Calculated properties

r2SCAN gives Cd2PbSTe2 (P3m1) a cell volume per atom of 33.9 Å^3/atom.

r2SCAN gives Mg7BeSe8 (P3m1) a cell volume per atom of 24.9 Å^3/atom.

r2SCAN predicts that O6PaRa2Ti (Fm-3m) has a cell volume per atom of 15.7 Å^3/atom.

r2SCAN+rVV10 gives BaP2Si (I-42d) a cell volume per atom of 24.4 Å^3/atom.

LDA predicts that Br2FLa (P6_3/mmc) has a cell volume per atom of 25.0 Å^3/atom.

r2SCAN predicts that C2InSc4Sn (P-6m2) has a cell volume per atom of 18.4 Å^3/atom.

r2SCAN gives Ni21Cd5In9Sb7 (P-6) a cell volume per atom of 17.0 Å^3/atom.

r2SCAN gives AlMo14W (P4/mmm) a cell volume per atom of 15.6 Å^3/atom.

r2SCAN gives Ti5Cu (P-62m) a cell volume per atom of 16.3 Å^3/atom.

r2SCAN+rVV10 predicts that Br5CeK (C2/c) has a cell volume per atom of 35.1 Å^3/atom.

r2SCAN+rVV10 predicts that NpTeI (Pmmn) has a cell volume per atom of 40.8 Å^3/atom.

r2SCAN gives La2MnIr4As3 (P-4m2) a cell volume per atom of 18.5 Å^3/atom.

PBEsol predicts that AuNi4Sc (F-43m) has a cell volume per atom of 12.7 Å^3/atom.

r2SCAN gives InLiMgO3 (Imm2) a cell volume per atom of 10.2 Å^3/atom.

r2SCAN+rVV10 predicts that Bi2SnZn (I-42d) has a cell volume per atom of 34.1 Å^3/atom.

When unstrained Ni (Fm-3m) is measured, the volume is 10.94 Å³/atom (293 K, diffraction). TPSS predicts that Ni (-1.5% strain applied along the [111] axis) has a cell volume per atom of 10.4 Å^3/atom.